[experimental] BaSm2Te4 (Pnma, Z = 4, single crystal, 153 K, single-crystal X-ray diffraction): volume of the conventional unit cell = 1010 Å³
[experimental] NbB2 (ε, AlB2 type, P6/mmm, Z = 1): volume of the conventional unit cell = 27.27 Å³